DFT results

Formula & Space group & Method & Remark & Result & measured \\
\hline
LaPaO$_4$ & I4$_1$/amd, tetragonal & HSE06 & - & theoretical least direct gap 4.61 eV & - \\
Sc$_2$Ga$_2$Te$_5$ & P3m1, trigonal & HSE06 & - & theoretical least direct gap 1.38 eV & - \\
thallium(I) metaphosphate & Pnma, orthorhombic & HSE06 & - & theoretical least direct gap 5.35 eV & - \\
cadmium germanium nitride & I$\bar{4}$2d, tetragonal & HSEsol & - & theoretical least direct gap 2.12 eV; density 6.97 g/cm³; energy above competing phases 40 meV/atom & - \\
Rb$_2$CuInCl$_6$ & Fmm2, orthorhombic & HSE06 & - & theoretical least direct gap 2.79 eV & - \\
BaLaAgTe$_3$ & Cmcm, orthorhombic & HSE06 & - & theoretical least direct gap 1.84 eV & - \\
RbCdSb & P6$_3$/mmc, hexagonal & HSEsol & - & theoretical least direct gap 0.66 eV; density 4.86 g/cm³; energy above competing phases 20 meV/atom & - \\
calcium metaborate(I) & - & HSE06 & - & theoretical least direct gap 7.21 eV; density 2.67 g/cm³; energy above competing phases 24 meV/atom & density 2.702 g/cm³ (I) \\
Er3Ag3Sb4 & I-43d & HSE06 & 4f levels left out & theoretical least direct gap 1.13 eV & - \\
AgBi$_3$O$_4$Br$_2$ & Amm2, orthorhombic & r2SCANh & - & theoretical least direct gap 3.04 eV; density 8.19 g/cm³; energy above competing phases 11 meV/atom & - \\
La$_2$PtGeI$_2$ & P3m1, trigonal & HSE06 & - & theoretical least direct gap 0.78 eV & - \\
Li3SbO4 & Cmcm & HSE06 & - & theoretical least direct gap 4.07 eV & - \\
TlY$_2$F$_7$ & Pmmn, orthorhombic & HSE06 & - & theoretical least direct gap 6.87 eV; theoretical band gap with spin-orbit coupling 6.35 eV & - \\
claudetite I (arsenious oxide) & - & r2SCAN+D4 & - & theoretical least direct gap 4.44 eV & band gap 4.0 eV (monoclinic) \\
tungsten dioxydifluoride & Fmm2, orthorhombic & HSE06 & - & theoretical least direct gap 5.55 eV & - \\
K$_3$InP$_2$ & Ibam, orthorhombic & HSE06 & - & theoretical least direct gap 1.52 eV; density 2.56 g/cm³ & density 2.58 g/cm³ (orthorhombic, X-ray density) \\
CoSn(BO$_3$)$_2$ & R$\bar{3}$, rhombohedral & PBE & - & theoretical least direct gap 0.78 eV & - \\
lithium chlorite & C2/m, monoclinic & HSE06 & - & theoretical least direct gap 4.80 eV & - \\
SrUO4 & R-3m & HSE06 & - & theoretical least direct gap 3.93 eV & - \\
Sr5Ta4O15 & P-3c1 & r2SCANh & - & theoretical least direct gap 4.83 eV; theoretical band gap with spin-orbit coupling 4.70 eV; density 7.31 g/cm³; energy above competing phases -14 meV/atom & Sr5Ta4O15 (P-3m1): band gap 4.75 eV (powder); Sr5Ta4O15 (hexagonal, P-3m1): band gap 4.75 eV (powder) \\
NaSbSe$_2$ & R$\bar{3}$m, rhombohedral & r2SCAN & - & theoretical least direct gap 1.16 eV & NaSbSe2 (Fm-3m): band gap 1.3 eV (298 K, approximate) \\
SmZnThN$_3$ & R3m, rhombohedral & r2SCAN & 4f levels left out & theoretical least direct gap 2.26 eV & - \\
ordered Ba$_{0.5}$Ca$_{0.5}$ZrO$_3$ & Pmc2$_1$, orthorhombic & HSE06 & - & theoretical least direct gap 5.24 eV & - \\
Na4CdAs2 & R-3m & HSE06 & - & theoretical least direct gap 1.26 eV & - \\